Simulation summary

| compound | space group | system | method | remark | top zone-centre optical mode [cm^-1] | measured |
|---|---|---|---|---|---|---|
| WCu5Al4 | P4/mmm | - | GGA-PBEsol | without LO-TO splitting | 304 | - |
| Bi2O(PO4) | C2/c | - | r2SCAN meta-GGA | without LO-TO splitting | 1093 | - |
| Cd5Mg3Se6Te2 | R3m | - | PET-MAD-S 1.6 (machine-learned potential) | without LO-TO splitting | 314 | - |
| SnGeSi4 | P3m1 | [0001] axis strained uniaxially by +1.6% | GGA-PBEsol | without LO-TO splitting | 468 | - |
| MgMnS2 | R3m | - | r2SCAN meta-GGA | without LO-TO splitting | 346 | - |
| RbNaLi6Si2O8 | C2/m | - | r2SCAN meta-GGA | has imaginary modes; without LO-TO splitting | 940 | - |
| IrSbTe | Pmn2_1 | - | MACE-MPA-0 (machine-learned potential) | without LO-TO splitting | 204 | - |
| GeSi8C | R3m | - | MACE-MPA-0 (machine-learned potential) | without LO-TO splitting | 631 | - |
| pyrophanite (manganese titanate) | - | - | r2SCAN+U | without LO-TO splitting | 676 | highest zone-centre phonon = 684 cm⁻¹ (ilmenite, ceramic, 300 K, Raman spectroscopy) |
| MgAl2O4 spinel | Fd-3m | - | BEEF-vdW | without LO-TO splitting | 738 | highest zone-centre phonon = 782 cm⁻¹ (cubic spinel, single crystal, Raman spectroscopy) |
| NaCaLuH6 | P-6 | - | PET-OMat-S (machine-learned potential) | without LO-TO splitting | 1218 | - |
| RhNi3Cu4 | I4/mmm | - | r2SCAN meta-GGA | doubtful; without LO-TO splitting | 279 | - |
| AgSn4(PO4)6 | P-1 | - | r2SCAN meta-GGA | without LO-TO splitting | 1215 | - |
| orthorhombic tridymite (silica) | C222_1 | - | r2SCAN meta-GGA | without LO-TO splitting | 1259 | SiO2 (P42/mnm): highest zone-centre phonon = 966.2 cm⁻¹ (Raman) |
| TiRhAs | F-43m | - | r2SCAN meta-GGA | without LO-TO splitting | 254 | - |
| O1-nickel dioxide | P-3m1 | - | r2SCAN+D3(BJ) | without LO-TO splitting | 683 | - |
| C10H8Br2I2Sb2Pt | P-1 | - | rVV10 | without LO-TO splitting | 3121 | - |
| LaIrZn | P-6m2 | - | rev-vdW-DF2 | without LO-TO splitting | 201 | - |
| layered LCO | R-3m | - | r2SCAN+U, harmonic | without LO-TO splitting | 616 | highest zone-centre phonon = 595 cm⁻¹ (rhombohedral layered, Raman spectroscopy) |
| gamma′-NbCo3 | - | - | WC | without LO-TO splitting | 267 | - |
| Hf3InN | Pm-3m | on the lattice of Ti3InN | HSE06 hybrid DFT | without LO-TO splitting | 676 | - |
| RbPbTe2 | I4/mcm | - | PET-OMat-S (machine-learned potential) | without LO-TO splitting | 114 | - |
| Mn2NbS4 | C2/m | - | SevenNet-0 (machine-learned potential) | without LO-TO splitting | 355 | - |
| CrCu3 | Pm-3m | - | PET-OMat-S (machine-learned potential) | not the ground state; without LO-TO splitting | 256 | - |